r2SCAN+U gives the F9 Fe2 Sc1(01-11) surface in P-3m1, No. 164 (terminated by a half layer of F, with Fe2ScF6 beneath, from the bulk band edges) a surface EA of 6.54 eV.
DD-PBE0+SOC predicts that Au2 Cd1 S4 Si1 in Pmn21, No. 31 (cell parameters taken from Au2ZnSiS4) has a computed band gap E_g of 2.15 eV.
SOGGA11 predicts that Pt1 Rh2 Sc3 in P4/mmm, No. 123 has a K_0 of 135 GPa.
HSE06 predicts that O4 Sc1 Ta1 in C2/m, No. 12 has a density of 5.889 g cm⁻³, a nearest-neighbor distance averaged over all atoms of 1.931 Å, an a of 12.88 Å, a length of lattice vector b of 3.896 Å, a c of 6.817 Å and a conventional unit-cell parameter β of 107.2 deg.
r2SCAN+D3(BJ) gives Pt1 Se6 Sn1 Ti1 in P3m1, No. 156 ((0001) in-plane biaxial strain of +1.2%) a lowest q = 0 optical phonon frequency ν_opt (minus sign if imaginary) of 20.74 cm^-1.
LDA predicts that Na1 Pb2 S4 Y1 in P2/m, No. 10 (cell parameters taken from YNaSn2S4) has a computed band gap E_g of 1.00 eV.
HSE06 + spin-orbit coupling gives p-type carriers in Ba3 P4 in Fdd2, No. 43 a peak τ-scaled power factor σS²/τ at 300 K of 9.1 ×10¹⁰ W/(m K² s), a peak τ-scaled power factor σS²/τ at 600 K of 20 ×10¹⁰ W/(m K² s) and a peak τ-scaled power factor σS²/τ at 900 K of 26 ×10¹⁰ W/(m K² s).
r2SCAN gives neptunium-237 Mössbauer spectra of Cl4 Cs2 Np1 O2 in C2/m, No. 12 a δ(Np) relative to NpAl2 of -45 mm/s.
rVV10 predicts that F2 N2 Zn1 in C2/m, No. 12 (P = 1 GPa) has a computed band gap E_g of 4.58 eV.
r2SCAN predicts that Cu4 Pt7 Rh1 in P-3m1, No. 164 has an elastic constant C11 of 393 GPa, an elastic constant C12 of 168 GPa, an elastic constant C13 of 160 GPa, an elastic constant C33 of 340 GPa, an elastic constant C44 of 56.4 GPa and an elastic constant C14 of -19.4 GPa.
r2SCAN gives melt-quenched amorphous Al2O3-Nb2O5 (molar ratio 83:17) (remark: a learned potential made the glass) a static dielectric constant of 11.160.
r2SCAN+rVV10 predicts that CF/WSi2N4 bilayer has a binding energy between the layers of 18.7 meV/Å² and an interfacial distance of 2.91 Å.
r2SCAN+rVV10 shifted to the HSE06 gap gives matlockite-type BaIF a n_⊥c (λ = 589 nm) of 1.95 and an index of refraction along c at a wavelength of 589 nm of 1.94.
PET-OMat-S (machine-learned potential) gives Cu4 Pb1 Zn1 in P-1, No. 2 (remark: without LO-TO splitting) an ω_max(Γ) of 195 cm^-1.
r2SCAN gives As6 Ni1 Rh1 in Pmmn, No. 59 an elongation ratio of the Wulff shape of 1.01, a flatness of the Wulff construction of 1.009, a Wulff-averaged surface energy of 0.87 J m⁻², an energy of formation of a 5 nm nanocrystal of -0.196 eV per atom and a Wulff shape sphericity Ψ of 0.93.
PBEsol+D3(BJ) predicts that the point defect Sn(P) in Al8 As6 P1 Sb1 in Pmm2, No. 25 (1-in-4 replacement) (remark: doubtful: it includes the strain energy of another functional's geometry) has a ΔE_sub of 2.26 eV.
r2SCAN+rVV10 gives O8 Pt1 S2 in C2/m, No. 12 (temperature: 600 K) a constant-volume heat capacity of 2.75 MJ/(m³ K).
r2SCAN gives B4 Hf1 Y1 in P6/mmm, No. 191 a number of electrons in occupied 4d states per Y atom of 2.1, a band center ε_4d − E_F of occupied Y states of -2.64 eV, a number of electrons in occupied 5d states per Hf atom of 2.9, a band center ε_5d − E_F of occupied Hf states of -3.56 eV, a number of electrons in occupied 2p states per B atom of 2.5 and a band center ε_2p − E_F of occupied B states of -3.80 eV.
r2SCAN predicts that Sc6Cd2N in Fm-3m (remark: the magnetic order is undecided) has a largest local moment of 0.06 Bohr magnetons, a saturation magnetic polarisation J_s of 0.04 T, a magnitude of the spin polarization at the Fermi level of 46 % and a FM stabilisation energy against the most favourable competing order of 1 meV per magnetic atom.
r2SCAN predicts that Cu3 Sn5 Sr2 in Ibam, No. 72 has a first-neighbor distance r(Cu–Sn) of 2.57 Å and a first-neighbor distance r(Sr–Sn) of 3.31 Å.
r2SCAN gives Au1 Si3 Sr2 in Fmmm, No. 69 an orbital-resolved DOS at E_F for Sr 4d (eV⁻¹ per Sr atom) of 0.14, an orbital-resolved DOS at E_F for Au 5d (eV⁻¹ per Au atom) of 0.020 and an orbital-resolved DOS at E_F for Si 3p (eV⁻¹ per Si atom) of 0.10.
r2SCAN+rVV10 predicts that melt-quenched amorphous HfO2-Y2O3-La2O3 (molar ratio 90.1:5.5:4.4) (remark: a learned potential made the glass; this method failed its lab check; its conductivities tend to be low) has an Allen-Feldman thermal conductivity at 300 K of 0.834 W m-1 K-1 and a 300 K thermal diffusivity of 0.334 mm²/s.
HSE06 predicts that Nb1 Ta6 W5 in Immm, No. 71 ((001) in-plane biaxial strain of -0.5%) has a computed band gap E_g of 0.00 eV.
r2SCAN + spin-orbit coupling gives Ca3Ti2O7 in Imm2 a bandgap (r2SCAN, SOC included) of 2.63 eV. In the lab, Ca3Ti2O7 (Cmc21) shows a band gap of 3.94 eV (single crystal, 300 K, optical absorption).
SevenNet-l3i5 (machine-learned potential) gives Hf3 In2 Pd1 Pt2 Zn1 in Amm2, No. 38 an atomic volume of 18.7 Å³ per atom.
SevenNet-0 (machine-learned potential) gives Al4 Ni3 Ru2 W1 in P4mm, No. 99 a formation energy from the elements of -0.59 eV per atom.
r2SCAN predicts that Al1 Mg3 Sc4 in P4/mmm, No. 123 has an atomic volume of 22.2 Å³ per atom.
r2SCAN+rVV10, against HSE06's band edges gives the point defect Fe(i) in Pb1 Sn1 Te2 in R-3m, No. 166 a donor CTL below the CB minimum of 0.05 eV and a deepest defect energy level (above the VBM or below the CBM, whichever is closer) of 0.21 eV.
r2SCAN predicts that Ga1 Ta1 V2 in P4/mmm, No. 123 has a density of states at the Fermi energy including spin-orbit interaction of 0.52 per eV per atom.
PBEsol predicts that In1 S1 Se1 Y1 in R3m, No. 160 has a density of 5.003 g cm⁻³, a nearest-neighbor distance averaged over all atoms of 2.838 Å, an a of 3.990 Å, a c of 22.73 Å and a ⟨d⟩ from the Y site to its 6 NNs of 2.785 Å.
r2SCAN gives Ag2 Zn1 in P-3m1, No. 164 a bulk resistivity times mean free path along the axis where the product is largest of 8.71 ×10⁻¹⁶ Ω m².
r2SCAN predicts that Au5Zn6 in Immm has a density of states at the Fermi energy including spin-orbit interaction of 0.27 per eV per atom.